Simulation summary

According to r2SCAN+rVV10, Ca3AsN (space group Pnma) has a net magnetization of 0.00 μB per atom.
At the HSE06+D3 level, Lu3SCl7 (space group P3m1) shows a calculated E_gap of 4.91 eV.
According to DFT-LDA, LiTlSe (space group P4/nmm) has a calculated direct gap Eg^dir of 0.49 eV.
According to hybrid DFT (HSE06), LiNbRhGa (space group F-43m) has a calculated direct gap Eg^dir of 1.51 eV.
According to DFT (r2SCAN), Li2MnOS (space group I4/mmm) has a maximum altermagnetic spin splitting of 0.64 eV, an average altermagnetic spin splitting of 0.083 eV and an energy by which the lowest altermagnetic ordering is favored over its best non-AM competitor of 4.4 meV per magnetic atom.
At the PET-OMAD-S (machine-learned potential) level, Mg8SnGe3 (space group Pm-3m) shows a formation energy per atom of -0.26 eV atom⁻¹.
According to PET-MAD-S 1.6 (machine-learned potential), A15 Nb3Sn (space group Pm-3n) has a volume of 18.8 Å^3/atom. When it is measured, the volume is 18.64 Å³/atom (diffraction).
At the optB86b-vdW level, Re2TeSe3 (space group P-1) shows a density of 9.18 g/cc and an energy above the convex hull of competing phases of 38 meV per atom.
According to r2SCAN+rVV10, Rb3ScAs2 (space group Ibam) has a calculated E_gap of 0.97 eV.
According to LDA+SOC, GaInN2 (space group P4/mmm) (on the lattice of ScInN2) has a calculated E_gap of 0.00 eV. In experiments on In0.5Ga0.5N (alloy, wurtzite, P63mc), the band gap is 1.75 eV (film, 295 K, optical absorption).
According to DFT (r2SCAN), LiCo3CrS5 (space group R-3m) has a volume of 17.1 Å^3/atom.
At the DFT (r2SCAN) level, Ti3Pt4Sb4 (space group I-42m) shows a density of 9.98 g/cc, an energy above the convex hull of competing phases of -138 meV per atom and a cohesion energy of 5.14 eV atom⁻¹.
According to r2SCAN+rVV10, ZrTiTe4 (space group P2/m) has a net magnetization of 0.00 μB per atom.
According to hybrid DFT (HSE06), NaCa4(BO3)3 (space group Pm) has a calculated direct gap Eg^dir of 5.87 eV.
According to DFT (PBEsol), B3NP2 (space group Imm2) (remark: doubtful) has a relative permittivity εr (electronic contribution, averaged over directions) of 8.666, an average lattice thermal conductivity at 300 K of 119.9 W/m·K, a direction-averaged lattice contribution to the thermal conductivity at 300 K with every element isotopically pure of 126.1 W/m·K and a mean long-wavelength refractive index of 2.944.
According to r2SCAN+rVV10, PbMgP2S6 (space group R3) has a density of 3.51 g/cc, an energy above the convex hull of competing phases of 55 meV per atom and a cohesion energy of 3.73 eV atom⁻¹.